DFT results

[r2SCAN+U+rVV10] AgVOF5 (space group P4, tetragonal): volume = 15.2 Å³/atom
[r2SCAN+rVV10] RhThI (space group P4/nmm): volume = 28.8 Å³/atom
[SCAN] SiSe2 (space group P3221): volume = 25.5 Å³/atom; vs experiment: SiSe2 (Ibam): volume 28.25 Å³/atom (diffraction)
[DFT-PBE] SrCr2As2 (space group I4/mmm, tetragonal): volume = 20.3 Å³/atom
[DFT-PBEsol] TiPd (space group P21/m, monoclinic): volume = 15.1 Å³/atom; vs experiment: TiPd (Pm-3m): volume 16.08 Å³/atom (diffraction)
[DFT (r2SCAN)] BaAu2O2 (space group I41/amd): volume = 19.2 Å³/atom
[DFT (r2SCAN)] CaGdIr2H4 (space group Amm2): volume = 12.7 Å³/atom
[r2SCAN+D3(BJ)] Ta2PtAl5 (space group P4/mmm, tetragonal): volume = 15.6 Å³/atom
[r2SCAN+rVV10] lithium tetrafluoroaluminate (space group I-4, tetragonal): volume = 20.9 Å³/atom
[DFT (r2SCAN)] SmTaO4 (space group P21/c): volume = 12.9 Å³/atom
[DFT (r2SCAN)] P3-type NaVS2: volume = 18.2 Å³/atom; vs experiment: volume 16.98 Å³/atom (diffraction)
[DFT-PBEsol] Sc2Co (space group I4/mcm, tetragonal): volume = 17.8 Å³/atom; vs experiment: volume 19.04 Å³/atom (diffraction)
[DFT-PBE] LiNiN (space group P-6m2): volume = 13.0 Å³/atom
[r2SCAN+rVV10] Ba2BiTe (space group C2/m, monoclinic): volume = 42.4 Å³/atom
[DFT-PBE] magnesium antimonide (space group P-3m1, trigonal), -1.5% biaxial strain in the (0001) plane: volume = 26.4 Å³/atom; vs experiment: unstrained Mg3Sb2 (P-3m1): volume 26.18 Å³/atom (diffraction)
[DFT-PBEsol] HAlO2 (space group Pmn21): volume = 7.0 Å³/atom; vs experiment: volume 7.05 Å³/atom (diffraction)